First-principles data

CaCl2·6H2O (space group P321)
functional: r2SCAN+rVV10
isochoric heat capacity (50 K): 52 J/(mol K)
isochoric heat capacity (100 K): 134 J/(mol K)
isochoric heat capacity (200 K): 237 J/(mol K)
isochoric heat capacity (298 K): 292 J/(mol K)
isochoric heat capacity (600 K): 365 J/(mol K)
isochoric heat capacity (1000 K): 412 J/(mol K)
lab value: heat capacity = 321 J/(mol K) for CaCl2(H2O)6 (solid)

rhombohedral RhRuF6 (space group R-3)
functional: DFT-r2SCAN
isochoric heat capacity (50 K): 22.4 J/(mol K)
isochoric heat capacity (100 K): 66.4 J/(mol K)
isochoric heat capacity (200 K): 129.6 J/(mol K)
isochoric heat capacity (298 K): 160.0 J/(mol K)
isochoric heat capacity (600 K): 188.0 J/(mol K)
isochoric heat capacity (1000 K): 195.2 J/(mol K)

orthorhombic ZnGeAsP (space group I212121)
functional: DFT-r2SCAN
isochoric heat capacity (50 K): 23.6 J/(mol K)
isochoric heat capacity (100 K): 52.4 J/(mol K)
isochoric heat capacity (200 K): 80.8 J/(mol K)
isochoric heat capacity (298 K): 90.4 J/(mol K)
isochoric heat capacity (600 K): 97.2 J/(mol K)
isochoric heat capacity (1000 K): 98.8 J/(mol K)

monoclinic Mn5C2 (space group C2/c)
functional: DFT-r2SCAN
isochoric heat capacity (50 K): 18.2 J/(mol K)
isochoric heat capacity (100 K): 66.5 J/(mol K)
isochoric heat capacity (200 K): 122.5 J/(mol K)
isochoric heat capacity (298 K): 146.3 J/(mol K)
isochoric heat capacity (600 K): 166.6 J/(mol K)
isochoric heat capacity (1000 K): 171.5 J/(mol K)

cubic Cs2PoI6 (space group Fm-3m)
functional: r2SCAN+rVV10
isochoric heat capacity (50 K): 170.1 J/(mol K)
isochoric heat capacity (100 K): 206.1 J/(mol K)
isochoric heat capacity (200 K): 219.6 J/(mol K)
isochoric heat capacity (298 K): 222.3 J/(mol K)
isochoric heat capacity (600 K): 224.1 J/(mol K)
isochoric heat capacity (1000 K): 224.1 J/(mol K)

hexagonal BaZn(CO3)F2 (space group P63/m)
functional: DFT-r2SCAN
isochoric heat capacity (50 K): 35.2 J/(mol K)
isochoric heat capacity (100 K): 80.8 J/(mol K)
isochoric heat capacity (200 K): 125.6 J/(mol K)
isochoric heat capacity (298 K): 146.4 J/(mol K)
isochoric heat capacity (600 K): 176.0 J/(mol K)
isochoric heat capacity (1000 K): 188.8 J/(mol K)

tetragonal K4Re2OCl10 (space group I4/mmm)
functional: r2SCAN+rVV10
isochoric heat capacity (50 K): 150 J/(mol K)
isochoric heat capacity (100 K): 270 J/(mol K)
isochoric heat capacity (200 K): 362 J/(mol K)
isochoric heat capacity (298 K): 391 J/(mol K)
isochoric heat capacity (600 K): 415 J/(mol K)
isochoric heat capacity (1000 K): 420 J/(mol K)

orthorhombic La3SiN4F (space group Pnma)
functional: DFT-r2SCAN
isochoric heat capacity (50 K): 38.7 J/(mol K)
isochoric heat capacity (100 K): 92.7 J/(mol K)
isochoric heat capacity (200 K): 148.5 J/(mol K)
isochoric heat capacity (298 K): 177.3 J/(mol K)
isochoric heat capacity (600 K): 208.8 J/(mol K)
isochoric heat capacity (1000 K): 218.7 J/(mol K)

tetragonal ZnH2Cl2 (space group P42/mmc)
functional: r2SCAN+rVV10
remark: At 298 K the displacement of H is too large for harmonic theory to hold
isochoric heat capacity (50 K): 30.5 J/(mol K)
isochoric heat capacity (100 K): 65.5 J/(mol K)
isochoric heat capacity (200 K): 97.5 J/(mol K)
isochoric heat capacity (298 K): 107.5 J/(mol K)
isochoric heat capacity (600 K): 114.0 J/(mol K)
isochoric heat capacity (1000 K): 116.0 J/(mol K)

trigonal SrCa2As2 (space group P-3m1)
functional: r2SCAN+rVV10
isochoric heat capacity (50 K): 44.0 J/(mol K)
isochoric heat capacity (100 K): 87.5 J/(mol K)
isochoric heat capacity (200 K): 113.0 J/(mol K)
isochoric heat capacity (298 K): 119.0 J/(mol K)
isochoric heat capacity (600 K): 123.5 J/(mol K)
isochoric heat capacity (1000 K): 124.0 J/(mol K)

CsSnSe3 (space group P-1)
functional: r2SCAN+rVV10
isochoric heat capacity (50 K): 64.0 J/(mol K)
isochoric heat capacity (100 K): 96.5 J/(mol K)
isochoric heat capacity (200 K): 115.5 J/(mol K)
isochoric heat capacity (298 K): 120.5 J/(mol K)
isochoric heat capacity (600 K): 123.5 J/(mol K)
isochoric heat capacity (1000 K): 124.5 J/(mol K)

CaPdF6 (space group P-31c)
functional: DFT-r2SCAN
isochoric heat capacity (50 K): 36.8 J/(mol K)
isochoric heat capacity (100 K): 81.6 J/(mol K)
isochoric heat capacity (200 K): 137.6 J/(mol K)
isochoric heat capacity (298 K): 163.2 J/(mol K)
isochoric heat capacity (600 K): 188.8 J/(mol K)
isochoric heat capacity (1000 K): 195.2 J/(mol K)

tetragonal K6O2IBr (space group P4/mmm)
functional: r2SCAN+rVV10
isochoric heat capacity (50 K): 121 J/(mol K)
isochoric heat capacity (100 K): 184 J/(mol K)
isochoric heat capacity (200 K): 227 J/(mol K)
isochoric heat capacity (298 K): 238 J/(mol K)
isochoric heat capacity (600 K): 247 J/(mol K)
isochoric heat capacity (1000 K): 248 J/(mol K)

orthorhombic CsFeS2 (space group Immm)
functional: r2SCAN+rVV10
isochoric heat capacity (50 K): 38.4 J/(mol K)
isochoric heat capacity (100 K): 61.2 J/(mol K)
isochoric heat capacity (200 K): 83.6 J/(mol K)
isochoric heat capacity (298 K): 91.6 J/(mol K)
isochoric heat capacity (600 K): 97.6 J/(mol K)
isochoric heat capacity (1000 K): 98.8 J/(mol K)

K3PtH5 (space group P4/mbm)
functional: DFT-r2SCAN
isochoric heat capacity (50 K): 58.5 J/(mol K)
isochoric heat capacity (100 K): 90.9 J/(mol K)
isochoric heat capacity (200 K): 121.5 J/(mol K)
isochoric heat capacity (298 K): 143.1 J/(mol K)
isochoric heat capacity (600 K): 180.9 J/(mol K)
isochoric heat capacity (1000 K): 202.5 J/(mol K)

rhombohedral MgCrF6 (space group R-3)
functional: r2SCAN+U
isochoric heat capacity (50 K): 23.2 J/(mol K)
isochoric heat capacity (100 K): 68.0 J/(mol K)
isochoric heat capacity (200 K): 129.6 J/(mol K)
isochoric heat capacity (298 K): 159.2 J/(mol K)
isochoric heat capacity (600 K): 187.2 J/(mol K)
isochoric heat capacity (1000 K): 195.2 J/(mol K)

orthorhombic SiSe2
functional: r2SCAN+rVV10
isochoric heat capacity (50 K): 25.8 J/(mol K)
isochoric heat capacity (100 K): 41.7 J/(mol K)
isochoric heat capacity (200 K): 58.8 J/(mol K)
isochoric heat capacity (298 K): 66.0 J/(mol K)
isochoric heat capacity (600 K): 72.3 J/(mol K)
isochoric heat capacity (1000 K): 73.8 J/(mol K)

monoclinic Al7BN8 (space group Cm)
functional: DFT-r2SCAN
isochoric heat capacity (50 K): 6 J/(mol K)
isochoric heat capacity (100 K): 42 J/(mol K)
isochoric heat capacity (200 K): 147 J/(mol K)
isochoric heat capacity (298 K): 232 J/(mol K)
isochoric heat capacity (600 K): 342 J/(mol K)
isochoric heat capacity (1000 K): 376 J/(mol K)

tetragonal CuBe2GaS4 (space group I-42m)
functional: DFT-r2SCAN
isochoric heat capacity (50 K): 27.2 J/(mol K)
isochoric heat capacity (100 K): 71.2 J/(mol K)
isochoric heat capacity (200 K): 134.4 J/(mol K)
isochoric heat capacity (298 K): 163.2 J/(mol K)
isochoric heat capacity (600 K): 188.8 J/(mol K)
isochoric heat capacity (1000 K): 196.0 J/(mol K)

ScIr3B4 (space group P63/m)
functional: DFT-r2SCAN
isochoric heat capacity (50 K): 26.4 J/(mol K)
isochoric heat capacity (100 K): 69.6 J/(mol K)
isochoric heat capacity (200 K): 124.0 J/(mol K)
isochoric heat capacity (298 K): 153.6 J/(mol K)
isochoric heat capacity (600 K): 185.6 J/(mol K)
isochoric heat capacity (1000 K): 194.4 J/(mol K)

Pm2O3 (space group P-3m1)
functional: DFT-r2SCAN
isochoric heat capacity (50 K): 21.5 J/(mol K)
isochoric heat capacity (100 K): 50.5 J/(mol K)
isochoric heat capacity (200 K): 87.0 J/(mol K)
isochoric heat capacity (298 K): 104.0 J/(mol K)
isochoric heat capacity (600 K): 118.5 J/(mol K)
isochoric heat capacity (1000 K): 122.5 J/(mol K)

cubic Cs2MnF6 (space group Fm-3m)
functional: r2SCAN+U
isochoric heat capacity (50 K): 72.9 J/(mol K)
isochoric heat capacity (100 K): 115.2 J/(mol K)
isochoric heat capacity (200 K): 165.6 J/(mol K)
isochoric heat capacity (298 K): 189.9 J/(mol K)
isochoric heat capacity (600 K): 214.2 J/(mol K)
isochoric heat capacity (1000 K): 220.5 J/(mol K)

SnO(SO4) (space group C2/c)
functional: DFT-r2SCAN
isochoric heat capacity (50 K): 21.0 J/(mol K)
isochoric heat capacity (100 K): 51.1 J/(mol K)
isochoric heat capacity (200 K): 89.6 J/(mol K)
isochoric heat capacity (298 K): 114.1 J/(mol K)
isochoric heat capacity (600 K): 150.5 J/(mol K)
isochoric heat capacity (1000 K): 164.5 J/(mol K)

tetragonal ZnInGaTe4 (space group I-4)
functional: r2SCAN+rVV10
isochoric heat capacity (50 K): 80.5 J/(mol K)
isochoric heat capacity (100 K): 133.7 J/(mol K)
isochoric heat capacity (200 K): 162.4 J/(mol K)
isochoric heat capacity (298 K): 168.7 J/(mol K)
isochoric heat capacity (600 K): 172.9 J/(mol K)
isochoric heat capacity (1000 K): 174.3 J/(mol K)

monoclinic LiSr2ReN4 (space group P21/m)
functional: DFT-r2SCAN
isochoric heat capacity (50 K): 32.8 J/(mol K)
isochoric heat capacity (100 K): 75.2 J/(mol K)
isochoric heat capacity (200 K): 126.4 J/(mol K)
isochoric heat capacity (298 K): 152.8 J/(mol K)
isochoric heat capacity (600 K): 183.2 J/(mol K)
isochoric heat capacity (1000 K): 193.6 J/(mol K)

orthorhombic Al4GeS7 (space group Pmn21)
functional: DFT-r2SCAN
isochoric heat capacity (50 K): 68 J/(mol K)
isochoric heat capacity (100 K): 136 J/(mol K)
isochoric heat capacity (200 K): 218 J/(mol K)
isochoric heat capacity (298 K): 254 J/(mol K)
isochoric heat capacity (600 K): 287 J/(mol K)
isochoric heat capacity (1000 K): 295 J/(mol K)

KBe2(BO3)F2 (space group R-3c)
functional: DFT-r2SCAN
isochoric heat capacity (50 K): 28.8 J/(mol K)
isochoric heat capacity (100 K): 61.2 J/(mol K)
isochoric heat capacity (200 K): 106.2 J/(mol K)
isochoric heat capacity (298 K): 138.6 J/(mol K)
isochoric heat capacity (600 K): 189.9 J/(mol K)
isochoric heat capacity (1000 K): 209.7 J/(mol K)

cubic MgCd7Te8 (space group F-43m)
functional: r2SCAN+rVV10
isochoric heat capacity (50 K): 205 J/(mol K)
isochoric heat capacity (100 K): 317 J/(mol K)
isochoric heat capacity (200 K): 374 J/(mol K)
isochoric heat capacity (298 K): 387 J/(mol K)
isochoric heat capacity (600 K): 397 J/(mol K)
isochoric heat capacity (1000 K): 398 J/(mol K)

ZnCrTiS4 (space group Imma)
functional: DFT-r2SCAN
isochoric heat capacity (50 K): 27.3 J/(mol K)
isochoric heat capacity (100 K): 78.4 J/(mol K)
isochoric heat capacity (200 K): 135.8 J/(mol K)
isochoric heat capacity (298 K): 154.7 J/(mol K)
isochoric heat capacity (600 K): 169.4 J/(mol K)
isochoric heat capacity (1000 K): 172.9 J/(mol K)

Er2MgSe4 (space group Fd-3m)
functional: r2SCAN+rVV10
isochoric heat capacity (50 K): 63.7 J/(mol K)
isochoric heat capacity (100 K): 122.5 J/(mol K)
isochoric heat capacity (200 K): 157.5 J/(mol K)
isochoric heat capacity (298 K): 166.6 J/(mol K)
isochoric heat capacity (600 K): 172.2 J/(mol K)
isochoric heat capacity (1000 K): 173.6 J/(mol K)

Ga2AlCrS6 (space group C2/c)
functional: DFT-r2SCAN
isochoric heat capacity (50 K): 41 J/(mol K)
isochoric heat capacity (100 K): 109 J/(mol K)
isochoric heat capacity (200 K): 189 J/(mol K)
isochoric heat capacity (298 K): 218 J/(mol K)
isochoric heat capacity (600 K): 241 J/(mol K)
isochoric heat capacity (1000 K): 246 J/(mol K)

marcasite-type RuTe2 (space group Pnnm)
functional: DFT-r2SCAN
isochoric heat capacity (50 K): 18.9 J/(mol K)
isochoric heat capacity (100 K): 47.7 J/(mol K)
isochoric heat capacity (200 K): 66.3 J/(mol K)
isochoric heat capacity (298 K): 70.8 J/(mol K)
isochoric heat capacity (600 K): 73.8 J/(mol K)
isochoric heat capacity (1000 K): 74.4 J/(mol K)
lab value: RuTe2 (Pa-3): heat capacity = 72.42 J/(mol K) (powder, 298.15 K, adiabatic calorimetry)